DFT (LDA) run on BGaP2 (R3m) (remark: doubtful: it includes the strain energy of another functional's geometry) finished: formation energy = -0.14 eV/atom
PET-OMAD-S (machine-learned potential) run on K4ICl3 (Pm-3m) finished: transverse speed of sound in a polycrystal = 1.893 km/s, elastic Debye temperature = 193.3 K
r2SCAN run on boron-doped silicon with a dopant concentration of 10^18.8 cm⁻³, grown at 1200 °C under a hydrogen partial pressure of 10^0 bar finished: log10 of the holes per cm³ = 18.80, acceptor level = 0.0274 eV, supersaturation = -0.489 eV
optB88-vdW run on WMoO6 (Pm), (001)-plane biaxial strain: +2.4% (remark: doubtful) finished: hole mass (harmonic mean over directions) = 1.915 m_e
DFT-PBE run on Cs3In4Bi4 (I4/mmm) finished: density = 6.04 g/cm³, cohesive energy = 2.25 eV/atom, states at Fermi level = 0.28 per eV per atom
DFT-r2SCAN run on LaMn2Si2 (I4/mmm) finished: density = 5.48 g/cm³, energy above competing phases = -80 meV/atom, cohesive energy = 4.58 eV/atom, states at Fermi level = 0.58 per eV per atom
PW91 run on CuPt (P-6m2) (remark: doubtful) finished: density of states within about 0.2 eV of the Fermi level = 0.408 states/eV per atom
DFT-r2SCAN run on VRe3Ni2 (Pm), NSP calculation finished: volume = 13.1 Å³/atom
DFT-PBEsol run on cassiterite (stannic oxide), (001)-plane biaxial strain: +4.5% (remark: without LO-TO splitting) finished: highest zone-center phonon frequency = 660 cm-1; vs experiment: unstrained SnO2 (rutile, P42/mnm): highest zone-centre phonon 779.2 cm⁻¹ (powder, Raman)
DFT-r2SCAN run on LaNi3Cu2Ge3 (Cmcm) finished: volume = 15.3 Å³/atom
DFT-PBEsol run on WFeCo2P2 (Pmn21), (100)-oriented surface, 7.2 Å thick finished: density of states within about 0.2 eV of the Fermi level = 1.024 states/eV per atom, spin polarisation near the Fermi level = -17.65 %, largest spin moment on one atom = 1.672 μB
DFT-PBEsol run on strontium nitride hydride (R-3m), +1.2% [11-20] uniaxial strain finished: volume = 19.3 Å³/atom
DFT-r2SCAN run on K3Cu3P2 (R-3m) finished: net magnetic moment = 0.00 μB/atom
r2SCAN+U fit to orders run on RbPdCrF6 (Pmmm) finished: mean-field Néel temperature by the fit to orders = 644 K
r2SCAN+rVV10 run on cesium dibromoiodide (Cmcm) finished: volume = 40.9 Å³/atom
DFT-HSE06 run on Tl2Hf5Se8Br6 (P-3) finished: calculated band gap = 1.25 eV
GFN1-xTB (tight binding) run on w-boron nitride (P63mc) finished: volume = 5.9 Å³/atom; vs experiment: BN (F-43m): volume 5.91 Å³/atom (diffraction)
DFT-r2SCAN run on indium oxyiodide (Pca21) finished: density-of-states mass of the electrons = 0.28 mₑ, electron mass in the lightest direction = 0.27 mₑ, electron mass in the heaviest direction = 0.33 mₑ, electrons' distance to the next band at their edge = 1.99 eV, density-of-states mass of the holes = 1.86 mₑ, hole mass in the lightest direction = 0.74 mₑ
DFT-PBEsol run on cobalt dibromide, 2D slab, lattice parameters set to CoCl2 values finished: density of states within about 0.2 eV of the Fermi level = 1.762 states/eV per atom, spin polarisation near the Fermi level = -76.57 %, largest spin moment on one atom = 2.287 μB
DFT-r2SCAN run on CuCr3O8 (C2/m) finished: density = 4.10 g/cm³, energy above competing phases = 20 meV/atom, cohesive energy = 4.88 eV/atom
DFT-PBE run on Mn3O2S (Cc) finished: net magnetic moment = 0.00 μB/atom
DFT-HSE06 run on brownmillerite Sr2MnAlO5 finished: net magnetic moment = 0.00 μB/atom
DFT-r2SCAN run on MgCoNi5Ge (Immm) finished: density = 8.17 g/cm³, cohesive energy = 4.27 eV/atom, states at Fermi level = 0.652 per eV per atom
DFT-r2SCAN run on ScAlN2 (P4/nmm), +2.4% biaxial strain in the (001) plane finished: calculated smallest direct gap = 0.639 eV
DFT-r2SCAN run on BaZn5 (Cmcm) finished: net magnetic moment = 0.00 μB/atom
PET-OMAD-S (machine-learned potential) run on InAl2P2As (I-4m2), (001)-plane biaxial strain: +1.5% finished: mean lattice thermal conductivity at 300 K = 23.86 W/(m K), lattice thermal conductivity across the c axis at 300 K = 27.96 W/(m K), mean lattice thermal conductivity at 300 K with a single isotope of each element = 23.91 W/(m K)
GW (G0W0@PBE) run on cubic BAs (F-43m), +1.6% biaxial strain in the (111) plane finished: calculated band gap = 1.69 eV; vs experiment: unstrained BAs (zincblende, F-43m): band gap 1.82 eV
HSE06@PBE run on rock-salt strontia, pressurized to 12 GPa finished: calculated band gap = 4.95 eV; vs experiment: SrO (Fm-3m) at ambient pressure: band gap 5.7 eV
optB88-vdW run on VIr3 (Pm-3m) finished: volume = 14.1 Å³/atom; vs experiment: volume 13.85 Å³/atom (diffraction)
HSE06+D3 run on In3AsSe2S (Amm2) finished: formation energy = -0.51 eV/atom
r2SCAN+rVV10 run on LiBCl4 (P-42c) finished: formation energy = -1.46 eV/atom
DFT-PBEsol run on antiperovskite Ti3InC finished: highest zone-centre vibration of the computed cell = 663.0 cm⁻¹, Poisson's ratio (Hill average) = 0.240, longitudinal speed of sound in a polycrystal = 6.959 km/s, transverse speed of sound in a polycrystal = 4.067 km/s, elastic Debye temperature = 547.0 K